Ba2Mg3O5 in C2/m by r2SCAN -> volume 14.4 Å³ per atom
Ta7Co6 in R-3m, at 1.5 GPa by PBEsol -> volume 13.8 Å³ per atom
TaMoCN in Imm2 by r2SCAN -> volume 10.6 Å³ per atom
Mn2Ge in P63/mmc by OFR2 -> volume 12.4 Å³ per atom
Hf2ZrNiPd3As4 in Pm by r2SCAN -> volume 17.4 Å³ per atom
ScPtCuZn in F-43m by SCAN+rVV10 -> volume 14.9 Å³ per atom
RbCsMgBrCl3 in I4mm, (001) in-plane biaxial strain of +1% by PBEsol+D3(BJ)+SOC -> volume 29.4 Å³ per atom
BaPd2In in Pmmn by LDA -> volume 24.1 Å³ per atom
A15 Nb3Ir, (001) in-plane biaxial strain of +1% by HSE06 -> volume 17.1 Å³ per atom [measured: unstrained Nb3Ir (Pm-3n): volume = 16.92 Å³/atom (diffraction)]
Ir2Cu3Zn3 in Pmmm by r2SCAN -> volume 12.9 Å³ per atom
Se3S2 in Cc by r2SCAN+rVV10 -> volume 32.5 Å³ per atom
Tl3Sm2DyS6 in C2/m by r2SCAN+rVV10 -> volume 26.4 Å³ per atom
ordered Rb0.5Li0.5CeS2 in Cmcm by r2SCAN+rVV10 -> volume 26.2 Å³ per atom
Al6PAs3Sb2 in P3m1 by r2SCAN -> volume 24.5 Å³ per atom
In2GaBi in P4/mmm by r2SCAN+rVV10 -> volume 25.3 Å³ per atom
Mg2Pd2InSb3 in P63mc by r2SCAN+rVV10 -> volume 22.7 Å³ per atom
ordered Hf0.5Zr0.5PdGe in Pmn21 by GAM -> volume 17.1 Å³ per atom
Cu3Sn in I4/mmm by r2SCAN -> volume 14.0 Å³ per atom [measured: Cu3Sn (Cmcm): volume = 14.28 Å³/atom (293 K, diffraction)]
La3Bi5O12 in P21 by r2SCAN+U -> volume 18.4 Å³ per atom
Sr2ZnO3 in Pnma by HSE06 -> volume 14.6 Å³ per atom
Ni3Sb in P63/mmc by MS1 -> volume 12.4 Å³ per atom [measured: Ni3Sb (Pmmn): volume = 13.02 Å³/atom (diffraction)]
TiCrRu5Ir in Amm2, at 16 GPa by TM -> volume 13.0 Å³ per atom
ordered Zr0.5Ti0.5Au4 in P4/m by PET-OMat-S (machine-learned potential) -> volume 17.8 Å³ per atom
InCdVBr6 in P312 by SevenNet-l3i5 (machine-learned potential) -> volume 32.9 Å³ per atom